First-principles data

calcium zirconium nitride CaZrN2 (R-3m); r²SCAN; average volume per atom: 13.3 Å3/atom
CsErS2 (R-3m); MACE-MPA-0 (machine-learned potential); average volume per atom: 28.9 Å3/atom
C5N4 (I-4); r²SCAN; average volume per atom: 6.0 Å3/atom
S4Sb3Ta2 (P-1); r²SCAN+D4; average volume per atom: 23.9 Å3/atom
palladium indium telluride PdInTe4 (C2/c); r²SCAN+rVV10; average volume per atom: 27.2 Å3/atom
ordered Ta0.2Nb0.8Ru (P2/m), at 5 GPa; PET-OMat-S (machine-learned potential); average volume per atom: 15.8 Å3/atom
K4NiP2S8 (P-1); HISS+SOC; average volume per atom: 26.6 Å3/atom
strontium rhodium selenide SrRh2Se4 (P-6); r²SCAN; average volume per atom: 21.1 Å3/atom
ordered Cs0.5Na0.5S (Imm2); AM05; average volume per atom: 36.0 Å3/atom
Fe2NiAl intermetallic (Immm); r²SCAN; average volume per atom: 11.8 Å3/atom
GePt2SiTi2 (R3m), -3% biaxial strain in the (0001) plane; MACE-MPA-0 (machine-learned potential); average volume per atom: 17.0 Å3/atom
sodium praseodymium actinium telluride Na3PrAc2Te6 (C2/m); r²SCAN+rVV10; average volume per atom: 35.3 Å3/atom
C2H6Cl4STe (P21/c); r²SCAN+rVV10; average volume per atom: 16.2 Å3/atom; vs experiment: volume 16.44 Å³/atom (120 K, diffraction)
Bi2GeS2Te2 (Imm2); PBEsol; average volume per atom: 29.0 Å3/atom
barium technetium oxide Ba4TcO6 (P4/mmm); r²SCAN; average volume per atom: 17.7 Å3/atom
GeInSb (Cm); PBEsol; average volume per atom: 24.1 Å3/atom
Hf4NbSe6TaTe6 (P1); rVV10; average volume per atom: 27.7 Å3/atom
MgHgO2 (R-3m), at 4 GPa; MS0; average volume per atom: 12.9 Å3/atom
calcium platinum indium nitride Ca2PtInN (P4/mmm); PBEsol; average volume per atom: 19.6 Å3/atom
Pd4Se (P-421c), -3% biaxial strain in the (001) plane; SCAN+rVV10; average volume per atom: 15.2 Å3/atom
C5Si2TaTi2 (P3m1); HSE06; average volume per atom: 12.1 Å3/atom
AlFO3Sr2 (P4/nmm); r²SCAN; average volume per atom: 13.1 Å3/atom
B2 ruthenium monoaluminide; vdW-DF3-opt1; average volume per atom: 13.4 Å3/atom; vs experiment: volume 13.39 Å³/atom (diffraction)
Bi2Te3 (R-3c); r²SCAN+rVV10; average volume per atom: 37.7 Å3/atom; vs experiment: Bi2Te3 (R-3m): volume 33.87 Å³/atom (diffraction)